DFT results

formula & symmetry & functional & remark & result & observed \\
\hline
C$_2$GdKO$_6$ & C2/c, no. 15 & r2SCAN+rVV10 & the magnetic order is undecided & max. atomic moment 6.87 μ_B; μ$_{0M}$ 0.00 T; min(E$_{non}$-FM) − E$_{FM}$ 0.0 meV per magnetic atom & - \\
monoclinic Nb$_{12}$O$_{29}$ & - & DFT (r2SCAN) & the magnetic order is undecided & max. atomic moment 0.10 μ_B; μ$_{0M}$ 0.03 T; abs((N_↑ − N_↓)/(N_↑ + N_↓)) at E$_F$ 57 %; min(E$_{non}$-FM) − E$_{FM}$ 7 meV per magnetic atom & - \\
GdInO$_2$ & C2/c, no. 15 & DFT (r2SCAN) & - & max. atomic moment 6.85 μ_B; μ$_{0M}$ 0.00 T; min(E$_{non}$-FM) − E$_{FM}$ -4 meV per magnetic atom & - \\
In$_3$Sc$_7$ & Immm, no. 71 & DFT (r2SCAN) & the magnetic order is undecided & max. atomic moment 0.45 μ_B; μ$_{0M}$ 0.19 T; abs((N_↑ − N_↓)/(N_↑ + N_↓)) at E$_F$ 68 %; min(E$_{non}$-FM) − E$_{FM}$ 2 meV per magnetic atom & - \\
Fe$_7$Ir & Im$\bar{3}$m, no. 229 & DFT (r2SCAN) & - & max. atomic moment 2.92 μ_B; μ$_{0M}$ 2.38 T; abs((N_↑ − N_↓)/(N_↑ + N_↓)) at E$_F$ 66 %; min(E$_{non}$-FM) − E$_{FM}$ 159 meV per magnetic atom & - \\
MnFeCoAl & F-43m & DFT (r2SCAN) & - & max. atomic moment 3.19 μ_B; μ$_{0M}$ 0.73 T; abs((N_↑ − N_↓)/(N_↑ + N_↓)) at E$_F$ 90 %; min(E$_{non}$-FM) − E$_{FM}$ -63 meV per magnetic atom & saturation moment per atom = 0.775 μB (5 K, SQUID magnetometry) \\
BaSi$_2$Zr$_4$ & Aea2, no. 41 & DFT (r2SCAN) & - & max. atomic moment 0.26 μ_B; μ$_{0M}$ 0.00 T; abs((N_↑ − N_↓)/(N_↑ + N_↓)) at E$_F$ 0.00 %; min(E$_{non}$-FM) − E$_{FM}$ -6 meV per magnetic atom & - \\
copper(II) orthovanadate & P$\bar{1}$, no. 2 & PBE0 & the magnetic order is undecided & max. atomic moment 0.75 μ_B; μ$_{0M}$ 0.00 T & - \\